Computed values

When intermetallic TaGaAl2 (I4/mmm) is calculated with r2SCAN, the G is 111 GPa, the E is 265 GPa, the negative ratio of transverse to axial strain is 0.20, the calculated density is 8.09 g cm⁻³, the bulk modulus is 145 GPa and the universal anisotropy index (5G_V/G_R + K_V/K_R − 6) is 0.27.
When intermetallic Pt12In2AlGa (I4/mmm) is calculated with TM, the D(E) averaged from about 0.4 eV below to about 0.4 eV above E_F is 0.622 states/eV per atom.
When intermetallic SrYRh4 (F-43m) is calculated with r2SCAN, the K_0 is 142 GPa.
We ran r²SCAN+rVV10 on intermetallic MgZrBi2 (P4/mmm) and found that its K_0 is 69 GPa.
When Zr2GaC (C2/m) is calculated with HSE06, the D(E) averaged from about 0.4 eV below to about 0.4 eV above E_F is 0.274 states/eV per atom.
When orthorhombic perovskite CaCoO3 (Pnma) is calculated with r²SCAN+U, the net magnetic moment μ is 0.00 μB per atom.
We ran r2SCAN on Cd2Ta2O7 (Fd-3m) and found that its 1D u_rms(Cd) at 298 K is 0.110 Å, its 1D u_rms(Ta) at 298 K is 0.068 Å and its 1D u_rms(O) at 298 K is 0.093 Å.
When intermetallic W2Rh4Pt3 (C2/m) is calculated with r2SCAN, the unscreened free-carrier plasma energy ħω_p is 4.31 eV, the minimum principal-axis bare plasma energy ħω_p,min is 3.17 eV, the plasmonic quality factor −ε_1/ε_2 at 633 nm is 0.26, the absorptance averaged over the solar spectrum in the opaque limit is 29 %, the VLT (10 nm film) is 11 % and the hyperbolic bandwidth is 0.00 eV.
When magnesium substituting for gallium (Mg(Ga)) in defect chalcopyrite zinc thiogallate (I-4) (2b (0 0 0.5), allowed μ_i giving the lowest defect E_form) is calculated with r²SCAN with HSE06 band edges (remark: further charges may be stable), the formation energy (E_F = E_g/2) is 0.44 eV.
When intermetallic V6GaSn (Amm2) is calculated with r2SCAN, the plasma frequency is 1.91 eV, the square root of the mean-square Fermi velocity is 1.67 ×10⁵ m/s, the product of resistivity and mean free path is 23.6 ×10⁻¹⁶ Ω m², the ω_p,min is 1.56 eV, the ħω_p (max) is 2.35 eV and the figure of merit ρλ along the optimal transport axis is 16.8 ×10⁻¹⁶ Ω m².
We ran r2SCAN on Sr2InSnO6 (strontium indium tin oxide) (P21/c) and found that its electronic DOS at the Fermi energy is 0.67 per eV per atom.
When tetragonal LaOCl (001)/cubic CsPbBr3 (100) is calculated with r²SCAN+rVV10, the W_sep is 0.341 J/m2, the shortest nearest-neighbor distance across the interface is 2.84 Å and the interfacial dipole is 0.429 eV.
When LaIn2Bi (P4/mmm) is calculated with r²SCAN+rVV10, the hyperbolic bandwidth is 0.00 eV and the interband ε_2 averaged over 800–2500 nm is 44.
When Li(H2SeO3)(HSeO3) (Pc) is calculated with rVV10, the lattice parameter a is 5.482 Å, the unit-cell parameter b is 7.906 Å, the c-axis length is 7.150 Å and the crystallographic angle β is 122.14 degrees.
We ran r²SCAN with spin–orbit coupling on n-type carriers in Al6C3N2 (R-3m) (remark: The undoped crystal's own electrons and holes change the coefficient by 10 μV/K or more up to 10²⁰ per cm³ at 300 K, up to 10²⁰ at 600 K and up to 10²⁰ at 900 K, and the second set's often at heavier doping and lower temperature too. Those values hang on the gap, and on giving electrons and holes the same relaxation time. r2SCAN can close a real gap. HSE06 gives these bands a gap of 0.40 eV) and found that its absolute Seebeck coefficient S(T = 300 K) at doping level N = 1e+18 cm⁻³ is -92 μV/K, its absolute Seebeck coefficient S(T = 300 K) at doping level N = 1e+19 cm⁻³ is -94 μV/K, its absolute Seebeck coefficient S(T = 300 K) at doping level N = 1e+20 cm⁻³ is -103 μV/K and its absolute Seebeck coefficient S(T = 300 K) at doping level N = 1e+21 cm⁻³ is -21 μV/K.
We ran r2SCAN on Sr2Rh3O8 (strontium rhodium oxide) (C2/m) and found that its bulk-to-shear modulus ratio is 3.02, its longitudinal acoustic velocity is 5.65 km s⁻¹, its transverse elastic wave velocity v_t is 2.71 km s⁻¹, its average sound velocity is 3.05 km s⁻¹, its Debye characteristic temperature is 380 K and its κ_min is 1.1 W m-1 K-1.
When trinickel phosphide (Cmcm) is calculated with r2SCAN, the T_c assuming an effective Coulomb repulsion μ* of 0.10 is 0.00 K and the T_c assuming an effective Coulomb repulsion μ* of 0.16 is 0.00 K.
We ran r2SCAN on Sr2CuRhO6 (strontium copper rhodium oxide) (I4/m) (evaluated at temperature T = 300 K) (remark: metallic, and in good metals electrons carry most of the heat; the lattice part leaves out scattering by electrons, so may be too high) and found that its intragranular κ_lat along the a axis (grain size 100 nm) is 2.0 W m-1 K-1, its lattice thermal conductivity κ_L of an individual 100 nm crystallite along the b axis is 2.0 W m-1 K-1 and its intragrain lattice thermal conductivity along c for a grain size of 100 nm is 2.1 W m-1 K-1.
We ran r²SCAN+rVV10 on In (P-3m1) (no spin) and found that its calculated VBM–CBM gap is 0.00 eV. Experiment gives In (I4/mmm) a band gap of 0 eV (a metal, no gap).
When Ti4Pt4Ge3Si (Pmm2) is calculated with PET-OMat-S (machine-learned potential), the wavenumber of the lowest-lying optical phonon at the Brillouin zone centre (negative if imaginary) is 74.81 cm⁻¹, the average lattice thermal conductivity at 300 K is 18.92 W m-1 K-1 and the direction-averaged lattice contribution to the thermal conductivity at 300 K with every element isotopically pure is 19.29 W m-1 K-1.
We ran r²SCAN+rVV10 on Cs3Ag2BiBr8 (cesium silver bismuth bromide) (P-3m1) and found that its atomic volume is 38.2 A^3/atom.
When a neutral Ba vacancy (12-fold site) in Ba3LaFe2O9 (P-3m1) (30-atom cell) is calculated with PBEsol, the D(E) averaged from about 0.4 eV below to about 0.4 eV above E_F is 0.234 states/eV per atom, the spin polarization near E_F is -77.73 %, the total spin moment per cell is 12 μB and the largest atomic spin magnetic moment is 2.142 μB.
We ran r2SCAN on Mn3Ge (manganese germanide) (Pm-3n) and found that its K_0 is 79 GPa. In experiments on Mn3Ge (hexagonal kagome, antiferromagnetic, P63/mmc), the bulk modulus is 65.9 GPa (single crystal, 300 K, resonant ultrasound spectroscopy).
We ran r2SCAN on MnFeCuGe2 (Pmma) and found that its Mn local moment is 2.78 μB and its Fe local moment is 2.32 μB.